Calculated properties

Ga7B3 (space group Fm-3); DFT (r2SCAN); magnetic moment per atom 0.00 μB/atom
full-Heusler FeCo2Al; DFT-PBEsol; magnetic moment per atom 1.23 μB/atom [expt.: saturation moment per atom 1.35 μB (polycrystal, 4.2 K, SQUID magnetometry)]
KYMg2Se4 (space group P-3m1); DFT (r2SCAN); magnetic moment per atom 0.00 μB/atom
Gd3HfO (space group P-4m2); HSE12s; magnetic moment per atom 0.00 μB/atom
LaEu4O5 (space group I4/mmm); DFT (r2SCAN); magnetic moment per atom 0.00 μB/atom
Ba2CrHfO6 (space group I4/mmm); r²SCAN+U; magnetic moment per atom 0.00 μB/atom
C12H12Br2Cl2CuN2 (space group P-1), biaxially strained by -1.5% in the (001) plane; rVV10; magnetic moment per atom 0.03 μB/atom
Fe6Al2O (space group Fm-3m), spins 120° order; DFT (LDA); magnetic moment per atom 0.00 μB/atom
NbV5(PO4)6 (space group P1); r²SCAN+U; magnetic moment per atom 0.06 μB/atom
AgAl5S8 (space group F-43m); hybrid DFT (HSE06); magnetic moment per atom 0.00 μB/atom
WCr2Ni9 (space group P4/mmm); DFT (r2SCAN); magnetic moment per atom 0.52 μB/atom
Cr2MnGeN (space group I4/mcm); DFT (r2SCAN); magnetic moment per atom 0.20 μB/atom